Tl2OsBr2Cl4 (C2/m)
functional: DFT-HSE06
computed least direct gap: 1.45 eV

Al4Gd4O11 (#6)
functional: DFT-r2SCAN
bulk modulus: 182 GPa

Pb5O4(SO4) (P21/c), Tl on Pb's site, site 4e at 0.38 0.06 0.62
functional: r²SCAN with HSE06 band edges
unpaired electrons (charge +1): 0.00
unpaired electrons (charge 0): 1
unpaired electrons (charge -1): 0.00

marcasite-type osmium ditelluride, at T = 600 K
functional: DFT-r2SCAN
frequency below which heat is carried in 100 nm grains (50%): 95 cm-1
frequency below which heat is carried in 100 nm grains (90%): 150 cm-1

O6PSbSr (#149), cell parameters taken from SrSbAsO6
functional: HSE06+BSE
binding energy of the lowest direct exciton: 0.885 eV
refractive index at 589 nm with excitons: 1.885

Cu2Li5Ni3O10 (#2), gap: own, wavelength: 248, period: 100, width: 30, height: 150
functional: r²SCAN, with independent particles
film's refractive index n at 248 nm: 1.31
film's extinction coefficient k at 248 nm: 1.25

stannite-type CCdTS, point defect Ni_Sn
functional: r²SCAN with HSE06 band edges
unpaired electrons (charge +2): 0.00
unpaired electrons (charge 0): 0.00
unpaired electrons (charge -1): 3

BeN4Si2Zn (#82)
functional: DFT-r2SCAN
remark: signs depend on the cell's orientation
ions' part of the Pockels coefficient (r13): -0.12 pm/V
ions' part of the Pockels coefficient (r41): 0.39 pm/V
ions' part of the Pockels coefficient (r63): 0.41 pm/V
ions' part of the Pockels coefficient (r51): -0.06 pm/V

Ag3BaSr (#63)
functional: DFT-r2SCAN
colour CIELAB (L*): 81
colour CIELAB (a*): 0.00
colour CIELAB (b*): 3
colour CIELAB (C*): 3

CuNiO6Pt2 (#65)
functional: r²SCAN+U
distance to the next valence band of its spin: 0.07 eV

Na3Ag3CuF8 (C2/m)
functional: r²SCAN shifted to the HSE06 gap
refractive index at 589 nm (nearly perpendicular to the bc plane): 1.55
refractive index at 589 nm (along b): 1.56
refractive index at 589 nm (at 9° from c): 1.57

β-V2O5 (P21/m), +3% uniaxial strain along [010], other dimensions held
functional: r²SCAN+D3(BJ)
computed smallest direct gap: 1.974 eV
experiment: unstrained V2O5 (Pmmn): smallest direct gap 2.3 eV (powder, diffuse reflectance)

GeMnSr (#129)
functional: SevenNet-0 (machine-learned potential)
volume: 28 Å³/atom
experiment: volume 24.24 Å³/atom (diffraction)

P2Pd4Pt3 (#2)
functional: DFT-r2SCAN
interband ε2 (3 eV): 12
interband ε2 (5 eV): 7.6

Si-Al-B-O-N glass (cation ratio Si:Al:B = 54:26:20, N/(N+O) = 0.35)
functional: DFT-r2SCAN
remark: a learned potential made the glass
static dielectric constant: 6.287

lanthanum lutetium oxide (#148)
functional: DFT-r2SCAN
strongest infrared line: 258 cm-1
strongest infrared line's intensity: 2056 km/mol
total infrared intensity: 4514 km/mol
highest polar longitudinal frequency: 575 cm-1